{"compound": "monoclinic bismuth phosphate", "space_group": "C2/c", "method": "HSE06 hybrid DFT", "calculated least direct gap [eV]": 3.97, "calculated band gap with spin-orbit coupling [eV]": 3.45, "observed": "BiPO4 (P21/c): band gap = 4.49 eV (powder, diffuse reflectance)"}
{"compound": "hexagonal ScZnSn", "space_group": "P6_3/mmc", "method": "PBEsol + spin-orbit coupling", "phonon energy below which half of the resistivity at 77 K lies [meV]": 11}
{"compound": "orthorhombic ZrNbVMn", "space_group": "Pmma", "system": "m/n superlattice, m = 2, n = 2", "method": "MACE-MPA-0 (machine-learned potential)", "formation energy [eV/atom]": 0.00}
{"compound": "tetragonal MgTi2CoIr2Al2", "space_group": "P-4m2", "method": "r2SCAN meta-GGA", "states at the Fermi level per eV per atom of its element (Ti 3d)": 0.75, "states at the Fermi level per eV per atom of its element (Co 3d)": 0.49, "states at the Fermi level per eV per atom of its element (Ir 5d)": 0.24, "states at the Fermi level per eV per atom of its element (Al 3p)": 0.27}
{"compound": "tetragonal MgNi2Ga", "space_group": "P4/mmm", "system": "fixed MgPt2Ga cell", "method": "r2SCAN meta-GGA", "remark": "without LO-TO splitting", "highest zone-center phonon [cm-1]": 272}
{"compound": "rhombohedral KSb(PO4)2", "space_group": "R-3", "method": "r2SCAN meta-GGA", "electron Frohlich coupling": 4.44, "electron polaron binding [meV]": 226, "electron polaron mass [m_e]": 2.9, "hole Frohlich coupling": 7.89, "mean longitudinal polar phonon [meV]": 48}
{"compound": "TaTe4", "space_group": "C2/c", "system": "Ir substituting for Ta, 1 in 6", "method": "r2SCAN+rVV10", "calculated gap between filled and empty levels [eV]": 0.026}
{"compound": "orthorhombic CdBeTe2", "space_group": "Pna2_1", "method": "HSE06+D3", "bulk modulus in HSE06 [GPa]": 55, "shear modulus in HSE06 [GPa]": 26, "Young's modulus in HSE06 [GPa]": 66, "mean sound speed [km/s]": 2.33, "shear modulus of the softest plane and direction [GPa]": 20.5}
{"compound": "monoclinic PbBiVO5", "space_group": "C2/m", "system": "hydrogen interstitial (H_i)", "method": "r2SCAN, against HSE06's band edges", "defect's donor level, below the conduction-band bottom [eV]": 0.94, "defect's deepest level, from the nearer band edge [eV]": 0.94, "defect's acceptor level, above the valence-band top [eV]": 2.87, "formation energy of interstitial H⁺ at the valence-band top, from H2 gas [eV]": -1.49}
{"compound": "tetragonal Rb5LiO2Te", "space_group": "P4/mmm", "method": "r2SCAN+rVV10", "distance to the next valence band [eV]": 0.00}
{"compound": "aeschynite-type calcium metatantalate", "method": "HSE06 hybrid DFT", "calculated least direct gap [eV]": 5.15, "calculated band gap with spin-orbit coupling [eV]": 5.12, "calculated least direct gap with spin-orbit coupling [eV]": 5.12, "observed": "CaTa2O6 (phase not stated): band gap = 4.0 eV"}
{"compound": "trigonal BaCaCr2O8", "space_group": "P-3m1", "method": "r2SCAN meta-GGA", "energy above hull [meV/atom]": 41, "cohesive energy [eV/atom]": 5.33, "density [g/cm³]": 3.27}
{"compound": "cubic lead zinc tungstate", "space_group": "Fm-3m", "method": "WC", "calculated band gap [eV]": 2.60}
{"compound": "AlB2-type scandium diboride", "method": "r2SCAN meta-GGA", "quadrupole coupling size (B) [MHz]": 0.507, "highest NQR line (B) [MHz]": 0.253}
{"compound": "triclinic NiV3(PO4)6", "space_group": "P1", "method": "r2SCAN+U shifted to the HSE06 gap", "refractive index at long wavelengths": 2.21, "electronic permittivity": 4.90, "refractive index at 589 nm": 2.62, "birefringence at long wavelengths": 0.136, "birefringence at 589 nm": 0.376, "onset of direct absorption at 1 per μm [eV]": 1.97}
{"compound": "orthorhombic Ag2CoScF7", "space_group": "Imma", "method": "r2SCAN+U", "quadrupole coupling size (Sc) [MHz]": 15.4, "highest NQR line (Sc) [MHz]": 3.25}